DFT results

rock-salt barium sulfide was studied in r2SCAN meta-GGA, where its volume equals 33.5 Å³/atom. In experiments on it, the volume is 32.58 Å³/atom (diffraction).

Hf2Sc3N4 [P-3m1] was studied in rev-vdW-DF2, where its density equals 7.86 g/cm³, its energy above competing phases equals 59 meV/atom and its states at Fermi level equals 0.48 per eV per atom.

Within DFT (PBEsol), Y2Pt4InGa [P-3m1] is found to have a volume of 19.0 Å³/atom.

YHo2Li3Te6 [C2/m] was studied in r2SCAN+rVV10, where its formation energy equals -1.52 eV/atom.

Hg0.25Mg0.75S0.5625Te0.4375/InAs on InAs(110) was studied in HSE06 + spin-orbit coupling, where its hole barrier from the first layer into the second equals -0.865 eV, its computed first layer's gap equals 1.891 eV and its computed second layer's gap equals 0.300 eV.

Within r2SCAN with HSE06 band edges, K on AlGaSb2(001) (remark: this method failed a lab check: a barrier's change between two contacts on one III–V crystal; this method failed a lab check: a barrier's change between two nitrides or other such compounds on Si or Ge) is found to have an electron barrier of 0.15 eV and a hole barrier of 0.69 eV.

Within rVV10, C4H12Br4FeP [F-43m] (at 1.5 GPa) is found to have a hole mass (harmonic mean over directions) of 0.886 m_e and a largest spin moment on one atom of 3.648 μB.

PtFeNa4O6 [C2] was studied in r2SCAN+U, where its volume equals 11.1 Å³/atom.

Within r2SCAN+rVV10, Pt(NH3)2Cl2 [P4/mnc] is found to have a nearest neighbours (N–H) of 1.02 Å, a nearest neighbours (Pt–N) of 2.05 Å and a nearest neighbours (Pt–Cl) of 2.33 Å.

Al3GaNi3 [Ia-3d] was studied in r2SCAN meta-GGA, where its volume equals 13.0 Å³/atom.

Within r2SCAN meta-GGA, Sr3Ga2Al3 [P63/mmc] is found to have a permittivity at 633 nm (ε1) of 3.0 and a permittivity at 633 nm (ε2) of 23.

Within PET-OMat-S (machine-learned potential), Al5CuHf [P4/mmm] is found to have a bulk modulus of 95 GPa.

Cr2ZnSe2S2 [F-43m] was studied in r2SCAN shifted to the HSE06 gap, where its refractive index at long wavelengths equals 2.89, its electronic permittivity equals 8.38, its refractive index at 589 nm equals 3.37, its onset of direct absorption at 1 per μm equals 2.15 eV, its computed onset above band gap equals 0.22 eV and its onset of direct absorption at 10 per μm equals 2.65 eV.

Within OFR2, NiAl [Pmmn] is found to have a density of states within about 0.2 eV of the Fermi level of 0.575 states/eV per atom and a mean Fermi velocity of 4.436 10⁵ m/s.

Within r2SCAN+rVV10, InCs3I4 [Cmmm] is found to have an electron density of states mass of 1.4 m_e, an effective density of conduction states at 300 K of 4.2e+19 per cm³, a distance to the next conduction band of 0.61 eV, a hole mass of 3.6 m_e, a hole density of states mass of 7.1 m_e and an effective density of valence states at 300 K of 4.7e+20 per cm³.

Within MACE-MPA-0 (machine-learned potential), Sr3BaO3 [Imm2] (-1% equibiaxial strain in (001)) is found to have an energy relative to the unstrained cell of 0.621 meV/atom and a mean in-plane stress, positive in tension of -0.345 GPa.

Within r2SCAN meta-GGA, BaAl3Ge2 [C2/m] is found to have a states at the Fermi level per eV per atom of its element (Ba 5d) of 0.23, a states at the Fermi level per eV per atom of its element (Al 3p) of 0.11, a states at the Fermi level per eV per atom of its element (Ge 4s) of 0.015 and a states at the Fermi level per eV per atom of its element (Ge 4p) of 0.13.

Ge3PSe6 glass was studied in r2SCAN+rVV10 (remark: a learned potential made the glass; this method failed its lab check; its conductivities tend to be low), where its Allen-Feldman thermal conductivity (600 K) equals 0.158 W/(m K).

Within HSE06 hybrid DFT, CdYCsCl6 [P312] (keeping the CsScCdCl6 lattice) is found to have a computed smallest direct gap of 5.745 eV.

CaMg2P2 [P-3m1] (at 300 K) was studied in r2SCAN meta-GGA, where its median free path (heat carriers) equals 29 nm, its median speed (heat carriers) equals 3.9 km/s and its median lifetime (heat carriers) equals 7.0 ps.

Within r2SCAN meta-GGA, MoTi5C6 [C2/m] is found to have an interband ε2 (3 eV) of 25 and an interband ε2 (5 eV) of 12.

L-SbOF [Pnma] was studied in r2SCAN+rVV10, where its vibrational free energy (50 K) equals 52 meV/atom, its vibrational free energy (100 K) equals 48 meV/atom, its vibrational free energy (200 K) equals 33 meV/atom, its vibrational free energy (298 K) equals 9 meV/atom, its vibrational free energy (600 K) equals -103 meV/atom and its vibrational free energy (1000 K) equals -308 meV/atom.

amorphous Si69Ca31 oxynitride with 45% N was studied in r2SCAN+rVV10 (remark: a learned potential made the glass), where its harmonic heat capacity (100 K) equals 0.245 J/(g K), its harmonic heat capacity (150 K) equals 0.395 J/(g K), its harmonic heat capacity (200 K) equals 0.520 J/(g K), its harmonic heat capacity (250 K) equals 0.624 J/(g K), its harmonic heat capacity (300 K) equals 0.709 J/(g K) and its harmonic heat capacity (400 K) equals 0.833 J/(g K).

Within r2SCAN meta-GGA, LaPt2GaGe [P4/nmm] is found to have a density of 11.5 g/cm³.